{"compound": "Ir4Sb4SeS3", "space_group": "R3", "method": "revM11", "calculated band-gap energy [eV]": 7.0}
{"compound": "ZrTeS4", "system": "substitutional Sb on the S site (Sb_{S}) (next to 2 Te and 1 Zr) in a sheet, 1 of 48 replaced", "method": "HSE12s", "remark": "doubtful: the cells may differ in a second way, such as a distortion that only some of them made, so their differences needn't come from the stated change", "electron affinity χ [eV]": 6.0}
{"compound": "crystalline IrNb gate on a-ZrO2, interfacial oxygen 7 nm⁻²", "method": "DFT-r2SCAN", "remark": "a learned potential made the glass", "vacuum work function of the electrode cleaved from the insulator [eV]": 5.168, "work of separation with slabs frozen at the interface geometry [J/m^2]": 3.765}
{"compound": "Au3Zn5", "space_group": "Cmmm", "method": "DFT-r2SCAN", "DOS at the Fermi level [per eV per atom]": 0.23}
{"compound": "SnCo3Te5", "space_group": "P2/m", "method": "DFT-r2SCAN", "magnetic moment per atom [μB per atom]": 0.1}
{"compound": "trigonal tellurium", "method": "r2SCAN+rVV10", "atomic volume [Å³/atom]": 34, "lab value": "volume = 34.00 Å³/atom (diffraction)"}
{"compound": "RuMn2N", "space_group": "R3m", "method": "DFT-r2SCAN", "interband ε_2 at 3 eV": 19, "interband ε_2 at 5 eV": 7.5}
{"compound": "CaGeO3", "space_group": "I41/a", "system": "Cl on O's site, site 16f at 0.07 0.33 0.03, in the growth that favours it most", "method": "r2SCAN with HSE06 band edges", "formation energy at the VBM for charge state -1 [eV]": 7.65}